bismuthinite (Bi$_2$S$_3$) (space group Pnma), structure from r2SCAN with the rVV10 vdW correction by DD-RSH-CAM with spin-orbit coupling -> theoretical lowest direct bandgap 1.51 eV [measured: Bi2S3 (Pnma): smallest direct gap = 1.7 eV (electrodeposited film)]
OSeTh (space group P4/nmm) by DFT (r2SCAN) -> theoretical lowest direct bandgap 1.23 eV, theoretical fundamental gap including spin–orbit effects 1.03 eV [measured: band gap = 1.65 eV (single crystal, single-crystal optical absorption)]